Calculated properties

- Ag2Au9Al4 (space group P-3m1): r2SCAN electronic DOS at the Fermi energy 0.26 per eV per atom
- TiNi4Pt3 (space group I4/mmm): r2SCAN DOS at EF with SOC 0.65 per eV per atom, E_coh (SOC) 5.16 eV per atom
- cubic FeRh(111) on a fcc Pd(111) substrate: r2SCAN+rVV10 work of interfacial separation 4.00 J/m^2, minimum distance across the interface d_min 2.48 Å, contact potential difference Φ(FeRh) − Φ(Pd) -0.63 eV
- BaZnOS (barium zinc oxysulfide) (space group Cmcm), (001) surface, terminated by a half layer of BaZnS, with O beneath, from the bulk band edges: HSE06 VBM depth below vacuum 4.64 eV
- CaScPt (space group Pnma): r2SCAN Vzz at the Ca nucleus 0.90 ×10²¹ V/m², η of the EFG at Ca 0.58, magnitude of e²qQ/h at the Ca site 0.891 MHz, highest ν_NQR(Ca) 0.184 MHz, Vzz at the Sc nucleus 1.02 ×10²¹ V/m², η of the EFG at Sc 0.18
- LaIrGa (space group P63/mmc): r2SCAN La 5d electron count per atom (filled states) 2.0, mean energy of the filled lanthanum 5d states measured from the Fermi level -2.67 eV, La 4f electron count per atom (filled states) 0.2, mean energy of the filled lanthanum 4f states measured from the Fermi level -1.88 eV, Ir 5d electron count per atom (filled states) 8.1, mean energy of the filled iridium 5d states measured from the Fermi level -2.47 eV
- SnS (stannous sulfide) (space group Cmc21): r2SCAN+rVV10 and r2SCAN dominant Raman mode frequency 186 cm-1, area percentage of the strongest Raman peak 32, scattering efficiency of the strongest Raman line 21000 ×10⁻⁹ per cm per sr, spectrally integrated Raman efficiency (all bands) 67000 ×10⁻⁹ per cm per sr, average ion-clamped dielectric constant 11.98 [measured: SnS (Pnma): electronic permittivity = 19 (single crystal, along b, 300 K, oscillator fit to polarised far-infrared reflectivity)]
- palmierite-type strontium orthovanadate: TASK computed largest energy gap near the Fermi level 4.516 eV, computed occupied-unoccupied gap 4.516 eV [measured: optical gap = 3.85 eV (rhombohedral, fundamental absorption boundary, optical absorption)]
- Li2PbGeS4 (space group I-42m): r2SCAN elastic stiffness constant C11 73.5 GPa, elastic stiffness constant C12 22.4 GPa, elastic stiffness constant C13 32.7 GPa, elastic stiffness constant C33 51.6 GPa, elastic stiffness constant C44 20.3 GPa, elastic stiffness constant C66 25.7 GPa
- SrMg5Sb4 (space group P-3m1): r2SCAN + spin-orbit coupling magnitude of the valence-band spin splitting 0.00 meV, spin-splitting parameter α of the valence band 0.00 eV Å, conduction-electron spin splitting 0.00 meV, k-linear conduction-band spin-splitting coefficient 0.00 eV Å
- monoclinic zirconium(IV) oxide, vacancy-assisted diffusion of substitutional nitrogen on oxygen sites, singly negative: HSE06 [0 1 0] migration barrier 2.93 eV, maximum saddle-point energy of jumps in which the solute moves 2.83 eV
- AlPoBr (space group P21/c), at T = 300 K: r2SCAN+rVV10 κL ∥ a (within one 100 nm grain) 0.39 W/m·K, intragranular κ_lat along the b axis (grain size 100 nm) 1.3 W/m·K, phonon thermal conductivity in the c direction inside one 100 nm grain 0.87 W/m·K
- ordered Rb0.5Li0.5NO3(103) surface (space group I-42d): r2SCAN (remark: may be polar) surface energy 0.18 J/m^2
- HfSn2S6 (space group R-3), at 2 GPa: optB88-vdW (remark: without LO-TO splitting) highest optical phonon frequency at Γ 326 cm-1
- La2Cu4GaSi3 (space group P-4m2): r2SCAN magnitude of e²qQ/h at the Ga site 36.3 MHz, highest ν_NQR(Ga) 18.1 MHz
- VMn4Ga (space group C2/m): r2SCAN Vzz at the V nucleus 1.78 ×10²¹ V/m², η of the EFG at V 0.85, magnitude of e²qQ/h at the V site 2.24 MHz, highest ν_NQR(V) 0.442 MHz, Vzz at the Ga nucleus 3.85 ×10²¹ V/m², η of the EFG at Ga 0.29
- TiTaMo4 (space group Cmmm): EAM (force field) volume 16.2 Å³ per atom
- BaIn2F8 (space group C2/m), at T = 300 K: r2SCAN upper cut-off frequency enclosing 50% of the integrated spectral thermal conductivity κ(ω) 61 cm-1, upper cut-off frequency enclosing 90% of the integrated spectral thermal conductivity κ(ω) 194 cm-1
- CsAgO (space group I4/mmm), in the unit cell of CsAuO: PET-OMAD-S (machine-learned potential) elastic modulus C44 6.69 GPa, Hill-averaged Poisson ratio 0.307, isotropic aggregate VP 2.819 km s⁻¹, polycrystalline shear wave velocity 1.487 km s⁻¹, ΘD (elastic) 167.2 K
- Mo2MnGaN (space group P4/mmm): r2SCAN Vzz at the Mo nucleus -13.6 ×10²¹ V/m², η of the EFG at Mo 0.95, magnitude of e²qQ/h at the Mo site 7.23 MHz, highest ν_NQR(Mo) 1.93 MHz, Vzz at the Mn nucleus -6.82 ×10²¹ V/m², η of the EFG at Mn 0.00
- Li4Sr3Si2N6 (space group Cm): r2SCAN decomposition energy (negative if stable) 56 meV per atom
- Sr2Rh3Zn (space group R-3m): r2SCAN crystallographic density Dx 7.97 g/cm^3, decomposition energy (negative if stable) -1 meV per atom, energy of cohesion 3.92 eV per atom, D(EF) 0.53 per eV per atom
- InSnMoO6 (space group P42nm): r2SCAN+U electron effective mass for density of states calculations 4.4 mₑ, effective DOS Nc (T = 300 K) 2.3e+20 per cm³, spacing of the two lowest conduction bands in the spin channel of the CBM 0.27 eV, hole effective mass mh* 2.6 mₑ, DOS effective mass m*_DOS (holes) 5.1 mₑ, 300 K effective density of valence-band states NV 2.9e+20 per cm³
- HfTi2C3 (space group P-3m1): r2SCAN NN Ti–C separation 2.19 Å, NN Hf–C separation 2.27 Å
- Co2As (dicobalt arsenide) (space group I4/mmm): HSEsol B0 232 GPa
- CaAg3In2 (space group P63/mmc): r2SCAN magnitude of e²qQ/h at the In site 172 MHz, highest ν_NQR(In) 28.7 MHz
- GaTiAsO6 (space group P-31c): r2SCAN+rVV10 computed bandgap energy 2.06 eV
- InAl3P2Bi2 (space group Cmm2): r2SCAN volume 27.1 Å³ per atom
- Bi2GeS4 (space group R-3m): r2SCAN+rVV10 elastic stiffness constant C11 103 GPa, elastic stiffness constant C12 27.4 GPa, elastic stiffness constant C13 21.5 GPa, elastic stiffness constant C33 44.1 GPa, elastic stiffness constant C44 20.4 GPa, elastic stiffness constant C14 9.4 GPa
- LaTeF (space group P63/mmc): r2SCAN ε∞ 7.09, ionic part of the relative permittivity 12.0, real part of the refractive index 2.66, optical birefringence 0.139, sub-bandgap reflectance 0.206, electronic part of the polarisability (αel) 11.7 Å³ per formula unit
- Hf2Ti2C3 (space group C2/m): PBEsol+DMFT at 600 K with a fixed double counting, paramagnetic computed paramagnetic-phase band gap from dynamical mean-field theory 0.0 eV, DFT+DMFT mass enhancement factor 1.10, DMFT electronic specific heat coefficient per formula unit 6.7 mJ/(mol K²), largest DMFT instantaneous local moment m_inst along the spin quantisation axis 1.52 μ_B, largest long-time local moment (z component, paramagnetic DMFT) 0.10 μ_B
- ZrTaMo (space group Imma): r2SCAN 450 nm reflectance 61 %, 550 nm reflectance 62 %, 633 nm reflectance 61 %, 650 nm reflectance 61 %